formula & space group & case & lab value & functional & result \\
\hline
CsLiOs2O6 & P63/mmc & - & - & r2SCAN & ρ 7.41 g/cm³; energy relative to the most stable decomposition products 108 meV atom⁻¹; cohesion energy 4.92 eV/atom \\
10H-ZnS & P63mc & - & - & r2SCAN & fraction of the phonon thermal conductivity carried by interband tunneling at 300 K (r2SCAN BTE) 2 %; κ_L,max/κ_L,min (r2SCAN, 300 K) 1.2; lowest directional κ_L at 300 K (r2SCAN) 24.17 W/m·K; mean phonon Γ/ω (r2SCAN, 300 K) 1.8 %; r2SCAN Boltzmann-transport lattice thermal conductivity κ_l along the best-conducting direction at 300 K 28.67 W/m·K; mean free path above which phonons carry half of the heat at 300 K (Boltzmann transport, r²SCAN) 303.9 nm \\
antifluorite Li2S & Fm-3m, No. 225 & -1.2% (111) biaxial strain & - & SevenNet-0 (machine-learned potential) & strain energy E_s 1.124 meV atom⁻¹; mean in-plane stress σ_∥ (positive = tensile) -0.979 GPa \\
Ag2CsH3 & P-62m, No. 189 & - & - & r2SCAN & ρ 4.63 g/cm³; energy relative to the most stable decomposition products 94 meV atom⁻¹; cohesion energy 2.23 eV/atom \\
ReCl4 & Fdd2, No. 43 & - & - & r²SCAN+rVV10 & volume per atom 22.7 Å³ per atom \\
Ru2DySi2 & I4/mmm, No. 139 & - & - & r2SCAN & enthalpy of formation -0.98 eV/atom \\
K6Cs20Si6O25 & P1, No. 1 & - & - & r2SCAN & ρ 4.05 g/cm³; energy relative to the most stable decomposition products 36 meV atom⁻¹; cohesion energy 4.13 eV/atom \\
In2MgS4 & R-3m, No. 166 & - & In2MgS4 (spinel, Fd-3m): density 4.132 g/cm³ (X-ray density) & r²SCAN+rVV10 & ρ 3.83 g/cm³; energy relative to the most stable decomposition products 38 meV atom⁻¹; cohesion energy 3.79 eV/atom \\
CoZr2Ge2 & C2/m, No. 12 & - & - & r2SCAN & ρ 7.60 g/cm³; cohesion energy 5.53 eV/atom; D(E_F) 0.49 per eV per atom \\
Tl2LiBO3 & R3, No. 146 & - & - & r²SCAN+rVV10 & ρ 6.61 g/cm³; cohesion energy 4.79 eV/atom \\
Bi2Au3Na2Rb & R-3m, No. 166 & - & - & HSEsol & net magnetic moment μ 0.00 Bohr magnetons per atom \\
GaGd3N & Pm-3m, No. 221 & - & - & r2SCAN & enthalpy of formation -1.01 eV/atom \\
sphalerite ZnSe & - & pressure: 1 GPa & ZnSe (F-43m) at ambient pressure: shear modulus 28.5 GPa (polycrystal), Young's modulus 69 GPa; ZnSe (cubic, F-43m) at ambient pressure: C11 81 GPa (293 K), C12 49.8 GPa, C44 39.84 GPa (single crystal, 300 K, ultrasonic) & PBE & G_Hill 27.14 GPa; Young's modulus E in the Hill approximation 70.93 GPa; c11 83.79 GPa; c12 49.91 GPa; c44 37.21 GPa \\
GaSe with Mg impurities at 10^16.5 cm⁻³, grown at 900 °C under conditions corresponding to 1 on a scale from anion-poor (0) to anion-rich (1) & - & - & - & VASP (PBEsol with hybrid band edges) & log10 of the p-type carrier density in 1/cm³ 14.43; common logarithm of the compensating charge per cubic centimetre 16.54 \\
Al3BS6 & P1, No. 1 & - & - & r2SCAN & net magnetic moment μ 0.00 Bohr magnetons per atom \\
Zn3HgSe4 & Pm & -1.5% biaxial strain in the (010) plane, other dimensions held & - & HSE06@PBE & calculated minimum direct energy gap 1.625 eV \\
ZnRh3Sc2 & P-3m1, No. 164 & - & - & r2SCAN & 300 K resistivity of 8-nm-wide square nanowires calculated with the r²SCAN functional 26.5 micro-ohm cm \\
rosiaite-type PbSb2O6 & - & - & band gap 3.54 eV (powder, UV-vis diffuse reflectance) & AM05 & calculated band gap E_g 1.78 eV \\
rock-salt SrS & - & - & - & PBEsol & c44 26.20 GPa; Poisson's ratio (Voigt–Reuss–Hill average) 0.233; aggregate compressional wave velocity V_P 5.160 km s⁻¹; transverse elastic wave velocity in the polycrystal 3.044 km s⁻¹; Debye temperature from elastic constants 336.6 K \\
NaLiZn2N2 & P-4m2 & - & - & HSE06 & calculated band gap E_g 1.11 eV \\
LaOs2Al2B & P4/mmm & - & - & isotropic Eliashberg theory in PBEsol & isotropic Eliashberg T_c 0.0 K \\
NbSrO3 & P4/mbm, No. 127 & - & - & LDA & DOS near E_F (about ±0.4 eV) 0.239 states/eV per atom \\
CaPdSn2 & Cmcm & - & - & r2SCAN & flat-surface solar absorptance 44 %; plasmonic quality factor −ε_1/ε_2 at 633 nm 0.00; optical reflectance for 633 nm light 50 %; visible light transmission (VLT) at 10 nm film thickness 26 %; absolute reflectance anisotropy between polarizations at 633 nm 16 points; CIELAB a* − b* 0.00 \\
YAs2O4Cl & Amm2, No. 38 & - & - & r²SCAN+rVV10 & volume per atom 15.6 Å³ per atom \\